Calculated properties

Task: estimate the r²SCAN result for HfNb2Mn [Immm].
Answer: V/N 16.9 Å^3/atom

Task: estimate the r²SCAN result for HfPd2Al [P6_3/mmc].
Answer: V/N 16.8 Å^3/atom

Task: estimate the r²SCAN result for chalcopyrite TlCuS2.
Answer: V/N 22.3 Å^3/atom
Experiment gives it a volume of 21.87 Å³/atom (diffraction).

Task: estimate the r²SCAN result for Li2PaS3 [C2/m].
Answer: largest on-site spin moment (sphere-integrated) 0.91 Bohr magnetons